crystal; space group; case; functional; volume [A^3/atom]; expt.
trigonal Lu₃MgH₆; P3̄m1, trigonal; -; r2SCAN meta-GGA; 11.8; -
rhombohedral ordered Ga₀.₅Al₀.₅P; R3m, rhombohedral; -; revPBE+D3(BJ); 19.8; -
trigonal BaCa₂MgSi₂O₈; P3̄, trigonal; -; HSE06 hybrid DFT; 12.4; volume = 12.38 Å³/atom (diffraction)
KH; Fm-3m; -; r2SCAN meta-GGA; 22.6; volume = 23.15 Å³/atom (diffraction)
tetragonal CdZn₂SSe₂; I4̄m2, tetragonal; -; GGA-PBE; 24.2; -
elpasolite Cs2NaYBr6; Fm-3m; -; DFT-LDA; 33.1; volume = 36.12 Å³/atom (diffraction)
orthorhombic TmIn₂; Cmmm, orthorhombic; -; r2SCAN meta-GGA; 24.4; -
cesium silver antimony chloride double perovskite; -; 6 GPa; MACE-MPA-0 (machine-learned potential); 27.2; Cs2AgSbCl6 (Fm-3m) at ambient pressure: volume = 30.32 Å³/atom (213 K, diffraction)
tetragonal Ta₂AgAl₅; P4/mmm, tetragonal; -; EAM (force field); 16.9; -
NiCuAl2; P4/mmm; -; GGA-PBEsol; 12.2; -
orthorhombic PdCrO₄; Pmn2₁, orthorhombic; -; r2SCAN meta-GGA; 12.6; -
W2Ta; I4/mmm; -; EAM (force field); 16.4; -
AuScO2; R-3m; -; r2SCAN+rVV10; 13.6; -
tetragonal TiMoN; P4/nmm, tetragonal; -; r2SCAN meta-GGA; 11.8; -
tetragonal Sr₂CuO₂F₂; I4/mmm, tetragonal; -; r2SCAN meta-GGA; 14.1; -
monoclinic Cs₂C₂O₄(CO₃); P2₁, monoclinic; -; r2SCAN meta-GGA; 18.9; -
LiCa4Sb2N; I-4m2; -; r2SCAN meta-GGA; 23.7; -
Li2AuGa; F-43m; -; GGA-PBE; 15.2; volume = 14.81 Å³/atom (diffraction)
Rb2PdBiAs; Amm2; -; GGA-PBE; 35.9; -
cubic NaLi₂Sb; Fm3̄m, cubic; -; LAK; 19.9; -
TiH4As2O9; I4; -; r2SCAN meta-GGA; 10.5; -
tetragonal ordered Cd₀.₅Zn₀.₅Te; P4̄m2, tetragonal; -; DFT-LDA; 30.4; -
rhombohedral Lu₂MgHfO₆; R3, rhombohedral; -; r2SCAN meta-GGA; 12.4; -
rock-salt CsBr; Fm-3m; -; GGA-PBEsol; 46.7; -